The atomic electron affinity of tellurium is 1.97 eV. What is the atomic electron affinity of mercury? It is zero or negative, since the atom doesn't bind an extra electron. The element strontium has an atomic electron affinity of 0.052 eV. For titanium, the atomic electron affinity is 0.076 eV. Ytterbium has no positive atomic electron affinity: its atomic anion is unbound. The atomic electron affinity of dysprosium is 0.015 eV.